DFT results

formula	symmetry	case	experimental value	method	remark	result
Na3Pt4Ge4	I-43m, No. 217	-	-	r2SCAN	-	small-sphere absorption in water over the 400–700 nm range 18 μm²/μm³; small-sphere absorption in water over the 700–1350 nm range 6.6 μm²/μm³
chalcopyrite magnesium silicon arsenide	-	-	-	r2SCAN's bands fitted to HSE06's (with spin-orbit coupling)	-	HSE06+SOC band gap of the bands used 1.73 eV
Sr2TiMoO6	Pmmm, No. 47	-	-	HSE06	-	computed E_g 0.00 eV
amorphous Ge15P12Se73 (at.%)	-	-	-	r2SCAN+rVV10	a learned potential made the glass	site-averaged Ge Born charge 2.35 e; site-averaged P Born charge 1.39 e; site-averaged Se Born charge -0.72 e
AgAl6Sn	P4/mmm, No. 123	at the lattice parameters of AgGa6Sn	-	LDA	doubtful	near-Fermi-level density of states (DOS, window half-width ≈ 0.2 eV) 0.435 states/eV per atom
LiYbAs	Pnma, No. 62	-	-	r2SCAN	-	ΔH_f -1.20 eV per atom
KNa2FeO3	Pnma	-	-	r2SCAN+U	-	energy offset ΔE to the next same-spin valence band 0.00 eV
AuRhCl4	C2/c, No. 15	-	-	r2SCAN+rVV10	-	main component V_zz of the EFG tensor at Rh 2.60 ×10²¹ V/m²; η_Q(Rh) 0.10
Bi2In13Se21	R-3, No. 148	-	-	r2SCAN+rVV10	-	D_calc 6.24 g/cm3; energy above the lowest-energy combination of other phases 40 meV atom⁻¹; cohesive energy of the solid 3.28 eV per atom; DOS at E_F 0.24 per eV per atom
Na2CuH3	Cmce	Co on Cu's site	-	HSE06	-	trap level E_t − E_v (0/1+) 1.17 eV; trap depth E_c − E_t (0/1+) 2.48 eV; trap level E_t − E_v (1-/0) 3.01 eV; trap depth E_c − E_t (1-/0) 0.64 eV
LaRu2 on 4H-SiC(0001)	-	-	-	r2SCAN	-	interfacial energy per unit area (γ_int) 0.82 J m⁻²
bismuth selenide	R-3c, No. 167	-	Bi2Se3 (R-3m): thermal conductivity = 1.8 W/(m K) (300 K, less the electrons' part), thermal conductivity = 1.74 W/(m K) (in the basal plane, 300 K, less the electrons' part, lattice part); Bi2Se3 (tetradymite, R-3m): thermal conductivity = 2.4 W/(m K) (300 K)	PBEsol	-	wavenumber of the lowest-lying optical phonon at the Brillouin zone centre (negative if imaginary) 28.77 cm-1; average κ_L at 300 K 0.816 W/m·K; lattice thermal conductivity κ_⊥ (normal to c) at 300 K 0.793 W/m·K; lattice thermal conductivity κ_L along c at 300 K 0.861 W/m·K; orientation-averaged phonon thermal conductivity at 300 K for isotopically pure material 0.817 W/m·K